Simulation summary

Co3 Ir3 Mo1 Nb1 (space group Amm2) by PBEsol+DMFT → electronic specific-heat coefficient γ 26.104 mJ/(mol K²)
iron germanium sulfide (Fe2GeS4) (space group Pnma) by r2SCAN → C_v(50 K) 37.8 J/(mol K), C_v(100 K) 92.4 J/(mol K), C_v(200 K) 142.1 J/(mol K), C_v(298 K) 158.2 J/(mol K), C_v(600 K) 170.1 J/(mol K), C_v(1000 K) 172.9 J/(mol K)
C1 Fe2 Ge2 La1 Y1 (space group Cm) by PBEsol+DMFT → electronic specific-heat coefficient γ 9.765 mJ/(mol K²)
Ir2 Sc1 Ti1 (space group P4/mmm) by r2SCAN → distance to the convex hull 13 meV per atom, cohesive energy E_c 6.77 eV/atom, DOS at E_F 0.49 per eV per atom, unrenormalised electronic heat capacity coefficient 4.60 mJ/(mol K²), density 12.54 g/cc, formation energy with SOC -1.016 eV/atom
K1 Ni2 S2 (space group I4/mmm) by r2SCAN → distance to the convex hull 41 meV per atom, cohesive energy E_c 3.95 eV/atom, DOS at E_F 0.58 per eV per atom, unrenormalised electronic heat capacity coefficient 6.90 mJ/(mol K²), density 4.06 g/cc; vs expt.: Sommerfeld coefficient = 68 mJ/(mol K²) (from 1.8 to 20 K, from the heat capacity, on a polycrystal)
Ag6 Au1 Mg5 (space group Immm) by r2SCAN → distance to the convex hull 56 meV per atom, cohesive energy E_c 2.64 eV/atom, DOS at E_F 0.28 per eV per atom, unrenormalised electronic heat capacity coefficient 7.9 mJ/(mol K²), density 7.54 g/cc, formation energy with SOC -0.205 eV/atom
Ge4 Ru1 (space group P3121) by PBEsol+DMFT → electronic specific-heat coefficient γ 3.555 mJ/(mol K²)
Fe1 Zr3 (space group Immm) by r2SCAN → distance to the convex hull 114 meV per atom, cohesive energy E_c 5.39 eV/atom, DOS at E_F 0.85 per eV per atom, unrenormalised electronic heat capacity coefficient 8.04 mJ/(mol K²), density 6.85 g/cc
Bi1 Sc5 Sn2 (space group I4/mcm) by r2SCAN → distance to the convex hull 75 meV per atom, cohesive energy E_c 4.28 eV/atom, DOS at E_F 0.79 per eV per atom, unrenormalised electronic heat capacity coefficient 14.80 mJ/(mol K²), density 5.82 g/cc, formation energy with SOC -0.652 eV/atom
HfMoNi6 (space group P-6m2) by r2SCAN → distance to the convex hull 41 meV per atom, cohesive energy E_c 5.23 eV/atom, DOS at E_F 0.62 per eV per atom, unrenormalised electronic heat capacity coefficient 11.76 mJ/(mol K²), density 10.8 g/cc, formation energy with SOC -0.240 eV/atom
Co2 Ga1 Y2 (space group Cmmm) by PBEsol+DMFT → electronic specific-heat coefficient γ 18.125 mJ/(mol K²)
BaSrSn (space group F-43m) by r2SCAN → frequency of the lowest Γ-point optical mode (negative values denote imaginary frequencies) 94.71 1/cm, directionally averaged linear coefficient of thermal expansion (CTE) at room temperature 14.27 ppm/K, mean Gruneisen parameter ⟨γ⟩ (300 K) 1.170, Cp (300 K) 74.94 J/(mol K), S at 298.15 K 150.15 J/(mol K)